With r2SCAN+rVV10, we obtain for Sr2Eu2P2O (No. 139) a CIE 1976 lightness of 57, an a* of 1, a b* of -7 and a CIELAB chroma C* of 7. With r²SCAN, we obtain for the strontium indium rhodium oxide SrInRhO4 (No. 26) a theoretical density of 7.07 g/cm^3, an E_compound − E_competing phases of 19 meV atom⁻¹ and an E_coh of 4.90 eV atom⁻¹. Calculations on hole-type charge carriers in copper magnesium tin telluride Cu2MgSnTe4 (No. 121) with r2SCAN with spin–orbit coupling (remark: The undoped crystal's own electrons and holes change the coefficient by 10 μV/K or more up to 10¹⁹ per cm³ at 600 K and up to 10²⁰ at 900 K, and the second set's often at heavier doping and lower temperature too. Those values, of which some even have their sign reversed, hang on the gap, and on giving electrons and holes the same relaxation time. r2SCAN usually makes a gap too narrow. HSE06 gives these bands a gap of 0.75 eV) yield a maximum S²σ/τ at room temperature of 5.2 ×10¹⁰ W/(m K² s), a maximum S²σ/τ at 600 K of 18 ×10¹⁰ W/(m K² s) and a maximum S²σ/τ at 900 K of 38 ×10¹⁰ W/(m K² s). Calculations on the potassium cadmium zinc telluride K2CdZn2Te4 (No. 12) with r2SCAN+rVV10 yield a computed direct band gap with SOC of 1.26 eV. With r²SCAN, we obtain for NaTlTiF6 (P312) a 6s orbital population per Tl atom (occupied states) of 1.9, an occupied Tl 6s band center relative to the valence band maximum of -1.28 eV, a 6p orbital population per Tl atom (occupied states) of 0.3, an occupied Tl 6p band center relative to the valence band maximum of -3.15 eV, a 3d orbital population per Ti atom (occupied states) of 1.7 and an occupied Ti 3d band center relative to the valence band maximum of -3.97 eV. Calculations on TiV2O6 (Pnnm) with r2SCAN+U yield a volume of 10.1 Å^3/atom. Calculations on CuGe2P3 (No. 9) with r²SCAN yield a largest thickness-shear coupling k² of 0.4 %, a maximum effective transverse piezoelectric coefficient e31,f of 0.26 C/m² and a highest piezoelectric harvester figure of merit of 0.45 GPa. Calculations on Na2Co2TeO6 (No. 12) with PBEsol yield a magnetic moment of 0.55 μB per atom. With r²SCAN, we obtain for LaSc2Ga2 intermetallic (No. 139) a volume dependence of the magnetic moment, ∂ln m/∂ln V of 0.26 and an incompressibility K of 65.6 GPa. In the lab, HgCl2 (Pnma) shows a volume of 27.37 Å³/atom (diffraction). With vdW-DF3-opt1, we obtain for the mercury chloride HgCl2 (No. 156) a volume of 25.0 Å^3/atom. Calculations on a native oxygen interstitial (O_i) in orthorhombic LaScO3 (No. 62) (under the most favorable growth conditions for the defect) with r2SCAN with HSE06 band edges yield a ΔEf(q = +2) with the Fermi energy at the VBM of 2.19 eV, a ΔEf(q = +1) with the Fermi energy at the VBM of 1.58 eV, a ΔEf(q = 0) with the Fermi energy at the VBM of 2.37 eV, a ΔEf(q = -1) with the Fermi energy at the VBM of 5.07 eV and a ΔEf(q = -2) with the Fermi energy at the VBM of 7.25 eV. Calculations on Pt on Si's site in amorphous La2Si2O7 (mean over sites) with HSE06 (remark: this method failed its lab check; a learned potential made the glass) yield a transition level (2-/4-) above Ev of 3.89 eV and a transition level (2-/4-) below Ec of 1.94 eV. Calculations on the strontium lanthanum protactinium nitride Sr2LaPaN4 (No. 10) with r²SCAN yield an E(VB) − E(VB−1) of 0.17 eV. With r²SCAN, we obtain for Y4SiS3 (Pm-3m) a shear modulus μ of 59.2 GPa, a modulus of elasticity in tension of 146 GPa, a Poisson's ratio (μ) of 0.23, a theoretical density of 4.50 g/cm^3, an incompressibility K of 89.4 GPa and a universal anisotropy index (5G_V/GR + KV/KR − 6) of 0.77. Calculations on La4Au9Al13 intermetallic (No. 187) with r²SCAN yield a shear modulus μ of 47.4 GPa, a modulus of elasticity in tension of 124 GPa, a Poisson's ratio (μ) of 0.31, a theoretical density of 8.71 g/cm^3, an incompressibility K of 108 GPa and a universal anisotropy index (5G_V/GR + KV/KR − 6) of 0.15. Calculations on Ga2AlNSb2 (No. 156) with PBEsol yield a lowest optical-branch frequency at the BZ center (negative for an imaginary mode) of 37.58 1/cm. Calculations on Sr3Y(BO3)3 (No. 148) (for T = 300 K) with r²SCAN yield a percentage ratio of third-order to harmonic forces under classical thermal sampling of 14, a percent 4-phonon contribution to τ⁻¹ of heat-carrying phonons of 22 and a percentage contribution of tunneling to thermal conductivity of 44. With r²SCAN, we obtain for the (001) surface plane of TbCo2In intermetallic (No. 51) (terminated by In over Tb) (remark: 4f moments left out) an on-site magnetic moment μ of the outermost Co atoms of 1.78 μ_B. Calculations on C13H19NO4 (No. 4) with r2SCAN+rVV10 yield a pressure coefficient of the band gap dE_g/dP of -78.1 meV/GPa, a computed V(dE_g/dV) of 1.17 eV, a computed aV (lowest direct gap) of 1.12 eV and an incompressibility K of 15.0 GPa. With r²SCAN, we obtain for the calcium platinum aluminum phosphide Ca2Pt7AlP3 (No. 119) an intensity reflection coefficient at 450 nm of 49 %, an intensity reflection coefficient at 550 nm of 52 %, an intensity reflection coefficient at 633 nm of 56 % and an intensity reflection coefficient at 650 nm of 56 %. Calculations on Ni4AlGeO8 (No. 160) (start: HSE06) with G₀W₀@HSE06 yield a HSE06+G0W0 band gap of 2.52 eV, a smallest same-spin direct gap from G0W0 on top of HSE06 of 2.69 eV, a splitting between majority- and minority-spin conduction band edges in HSE06-based G0W0 of 1.43 eV and a VBM exchange splitting ΔEex (G₀W₀/HSE06) of 0.50 eV. Calculations on EuLa2Ga3 (P4/mmm) with PBEsol yield a bulk modulus of 52 GPa. Calculations on F on S's site in Y4Si2O7S3 (I41/amd) (site 4a at 0 0.75 0.12) with HSE06 yield a donor level (+/0) above Ev of 3.47 eV and a donor level (+/0) below Ec of 0.06 eV. With r²SCAN, we obtain for the (001) surface of TiIrPtAl (I-4m2) (ending in half a plane of TiAl over IrPt) an isotropic surface stress f (tensile positive) of -0.6 N/m.